Na2PdP2O7 (No. 15), v_Pd defect / r2SCAN with HSE06 band edges (remark: further charges may be stable) / unpaired electrons (charge -1): 1 / unpaired electrons (charge -2): 0.00
L12 TaRh3 (Pm-3m), Rh and Ta on each other's sites, charge: 0 / r2SCAN / energy to exchange two nearby atoms: 3.14 eV
Fe2Sn (No. 164) / PBEsol / calculated band gap: 0.00 eV
manganese telluride (No. 194) / PBEsol / mean Fermi velocity: 3.166 10⁵ m/s / largest spin moment on one atom: 3.746 μB [lab value: ordered moment 4.35 μB (single crystal, for Mn, single-crystal neutron diffraction at 90 K)]
PrPt3 (No. 221) / r2SCAN (remark: 4f levels left out) / calculated band gap: 0.00 eV
Fe2S3N (No. 6) / PBEsol+DMFT / largest lasting moment of a d shell in the paramagnet: 0.954 μB / largest instantaneous moment of a d shell: 1.725 μB / mass enhancement of the quasiparticles: 3.219
Tl2HgSiTe4 (No. 121) / r2SCAN+rVV10 / nearest neighbours (Si–Te): 2.55 Å / nearest neighbours (Hg–Te): 2.86 Å / nearest neighbours (Tl–Te): 3.48 Å
Sc(0001) contact to monolayer Sb2Te3 / r2SCAN+rVV10 (remark: the sheet didn't stay whole) / unrelaxed work of separation: 4.06 J/m² / spacing: 2.13 Å / work function of the contact: 3.82 eV / change of vacuum level on adding the sheet: 0.633 eV